2H-silicon by GW (G0W0 from PBE) -> theoretical minimum vertical band gap 1.645 eV; vs expt.: Si (Fd-3m): smallest direct gap 3.29 eV (at 300 K, by electroreflectance, on a single crystal)
ThCaI4 (P3m1) by HSE06 hybrid DFT -> theoretical minimum direct band gap 1.22 eV
AlSrGeH (R-3m) by HSE06 hybrid DFT -> theoretical minimum direct band gap 0.83 eV
zinc-blende ZnSe by DFT (PBE) -> elastic stiffness coefficient c44 37.07 GPa, isotropic Poisson ratio (VRH) 0.294, v_L (polycrystal) 4.280 km s⁻¹, isotropic aggregate V_S 2.310 km s⁻¹, θ_D from elastic constants 268.0 K; vs expt.: C44 44.05 GPa (cubic, single crystal, 298 K), Poisson's ratio 0.28 (polycrystal, CVD), longitudinal speed of sound 4.58 km/s, transverse speed of sound 2.46 km/s, Debye temperature 278.5 K (from elastic constants, ultrasonic elastic constants at low temperature)
CuYSe2 (P2_1/c) by HSE06 hybrid DFT -> theoretical VBM–CBM gap 1.8 eV
LuNa3F6 (R3) by r²SCAN+rVV10 -> volume per atom 14 Å³/atom
AgSbSe2 (silver antimony selenide) (R-3m) by r2SCAN meta-GGA -> volume per atom 24 Å³/atom
Sn2Ge3S2Te3 (Cm) by DFT-LDA -> theoretical minimum vertical band gap 0.353 eV
WCl5 (tungsten pentachloride) (C2/m) by r2SCAN meta-GGA -> E_f -1.1 eV atom⁻¹; vs expt.: WCl5 (NbCl5 type, C2/m): formation enthalpy -513 kJ/mol
PdMgSc (P-62m) by r2SCAN meta-GGA -> r2SCAN logarithmically averaged phonon energy ħω_log 9.3 meV, clean-limit London penetration depth (r2SCAN) 79 nm, r2SCAN superconducting coherence length in the clean limit 112 nm, r2SCAN superconducting gap anisotropy on the Fermi surface 31 %, electron–phonon coupling constant times mean square phonon energy in r2SCAN 135 meV²
InNaSe2 (R-3m) by DFT (PBEsol) -> a 3.969 Å, cell parameter along the c axis 20.86 Å, ρ 5.178 g cm⁻³, average distance from each atom to its closest neighbor 2.821 Å, smallest first-neighbour distance of sodium 3.001 Å, first-shell Na bond distance (max.) 3.001 Å; vs expt.: a = 3.972, c = 20.89 Å (powder, X-ray diffraction)
VNbS4 (Pm) by r²SCAN+rVV10 -> E_f -1.1 eV atom⁻¹
RuCoSi (F-43m) by PET-OMat-S (machine-learned potential) -> softest optical mode frequency at q = 0 (negative if unstable) 233.7 1/cm
SnNa4O3 (Cc) by r2SCAN meta-GGA -> ρ 3.27 g cm⁻³, decomposition energy ΔE_d (compound minus competing phases) -33 meV atom⁻¹
hcp lutetium by DFT (PBEsol) -> elastic stiffness coefficient c13 23.47 GPa, elastic stiffness coefficient c33 100.1 GPa, elastic stiffness coefficient c44 34.34 GPa, isotropic Poisson ratio (VRH) 0.215, v_L (polycrystal) 3.043 km s⁻¹, isotropic aggregate V_S 1.834 km s⁻¹; vs expt.: C13 28.1 GPa (hcp, single crystal, 147.4 K), C33 82.47 GPa (hcp, single crystal, 147.4 K), C44 26.79 GPa (hcp, single crystal, 300 K, adiabatic), Poisson's ratio 0.261 (hcp), longitudinal speed of sound 2.765 km/s (293 K), transverse speed of sound 1.574 km/s (293 K)
LaB6 (Pm-3m), on the lattice of EuB6 by r2SCAN meta-GGA (remark: without LO-TO splitting) -> ω_max(Γ) 1257 1/cm; vs expt.: unstrained LaB6 (Pm-3m): highest zone-centre phonon 1258 cm⁻¹ (single crystal, A1g mode, highest of the Raman-active modes, Raman scattering)
NaYS2 (sodium yttrium sulfide) (R-3m) by r²SCAN+rVV10 -> ρ 3.27 g cm⁻³, decomposition energy ΔE_d (compound minus competing phases) -150 meV atom⁻¹, cohesive energy per atom 5.06 eV atom⁻¹
Tc2TaCuS4 (P-1), ion: Cu, by: vacancy by the learned potential PET-MAD (on structures that it relaxed and DFT didn't) -> E_m for Cu vacancy migration (ML potential) 0.24 eV, activation energy for copper migration in all three dimensions by the vacancy mechanism, from a machine-learned interatomic potential 0.50 eV
NbLuBa2O6 (I4/m) by HSE06 hybrid DFT -> theoretical minimum direct band gap 4.54 eV
IrSrLiH6 (F-43m) by r2SCAN meta-GGA -> E_f -0.6 eV atom⁻¹
Ce2O2(CN2) (P-3m1) by r2SCAN meta-GGA -> bulk modulus B 108 GPa
InLiGeTe4 (I-4) by r²SCAN+rVV10 -> theoretical minimum direct band gap 1.48 eV
YCaLiN2 (P3m1) by r²SCAN+rVV10 (remark: without LO-TO splitting) -> ω_max(Γ) 551 1/cm
Bi2OS2 (P4/nmm), sheet, 1 layer by rev-vdW-DF2 -> cleaving energy 0.6 J m-2
Na2KP (P6_3/mmc) by r²SCAN+rVV10 -> volume per atom 27 Å³/atom
BaIr (Pm-3m) by DFT (PBE) -> ρ 10.20 g cm⁻³, decomposition energy ΔE_d (compound minus competing phases) 483 meV atom⁻¹, cohesive energy per atom 4.18 eV atom⁻¹, density of states at the Fermi level 1.01 per eV per atom
Be3BC (R-3m) by r2SCAN meta-GGA -> E_f -0.1 eV atom⁻¹
FeBa2IF6 (P4/mmm) by r²SCAN+U -> theoretical VBM–CBM gap 1.9 eV
PbSb2O6-type strontium metaantimonate (P-31m) by r²SCAN+rVV10 -> volume per atom 14 Å³/atom; vs expt.: volume 14.35 Å³/atom (294 K, diffraction)
cubic trivanadium silicide by PW91 -> E_f -0.4 eV atom⁻¹; vs expt.: formation enthalpy -150.7 kJ/mol (cubic)
Ac3La3B2N7 (Cm) by r²SCAN+rVV10, from the Fermi surface -> ⟨ω_p⟩ 1.36 eV
BaTlOBr(112) surface (Pmmn) by rev-vdW-DF2 (remark: perhaps lowered by a distortion) -> surface energy γ 0.2 J m-2